First-principles data

We ran GFN1-xTB (tight binding) on 3C-SiC (F-43m, no. 216) (under uniaxial strain of -2% in the [110] direction) and found that its energy relative to the unstrained cell is 5.069 meV/atom and its uniaxial stress, positive in tension is -7.245 GPa.
We ran PBE on Ag3Sb (P-3m1) and found that its density of states within about 0.2 eV of the Fermi level is 0.310 states/eV per atom.
We ran r2SCAN on H1 Li1 O1 (P4/nmm, no. 129) and found that its computed band gap is 4.86 eV.
We ran HSE06 on F9 Hg6 P1 Te4 (R3, no. 146) and found that its computed least direct gap is 3.60 eV.
We ran r2SCAN on In1 Mo2 O8 Rb1 (P-3m1, no. 164) and found that its shear modulus is 17.7 GPa and its Young's modulus is 45 GPa.
We ran PBEsol on K1 La1 S2 (R-3m, no. 166) (at 1.5 GPa) and found that its mean electron effective mass is 0.62 electron masses.
We ran HSE06 on K1 Li1 O4 S1 (R3, no. 146) and found that its net magnetic moment is 0.00 μB per atom.
We ran PBE on K4Cl3F (Pm-3m) (remark: doubtful: the cell and its end members may not have kept one structure) and found that its energy of mixing from KCl and KF in the Fm-3m structure is 59.45 meV/atom.
When sulvanite Cu3VS4 (P-43m) is calculated with r2SCAN, the static dielectric constant is 7.2.
When cubic BAs (under uniaxial strain of +1.2% in the [111] direction) is calculated with PBEsol, the energy relative to the unstrained cell is 1.957 meV/atom and the uniaxial stress, positive in tension is 3.859 GPa.
We ran r2SCAN+rVV10 on CdSb2O4 (C2/m) and found that its volume is 15.9 Å³ per atom.
We ran MS2 on Mg1 O4 Zn3 (P-43m, no. 215) and found that its computed smallest direct gap is 1.345 eV. Experimentally, Mg0.25Zn0.75O (alloy, wurtzite, P63mc) has a band gap of 3.8 eV (film, 300 K, optical absorption).
When I3 Mg1 Na1 (R-3, no. 148) is calculated with r2SCAN, the computed band gap is 4.14 eV.
We ran SevenNet-0 (machine-learned potential) on AlBN2 (R3m) (+1.6% biaxial strain in the (0001) plane, other dimensions held) and found that its energy relative to the unstrained cell is 7.215 meV/atom and its mean in-plane stress, positive in tension is 8.456 GPa.
When Cs5 F11 V3 (C2/m, no. 12) is calculated with r2SCAN+U, the density is 4.50 g/cm³.
When Nb3Bi (Pm-3n) is calculated with r2SCAN, the spin polarisation of the current, negative for the minority spin is 0.0 %.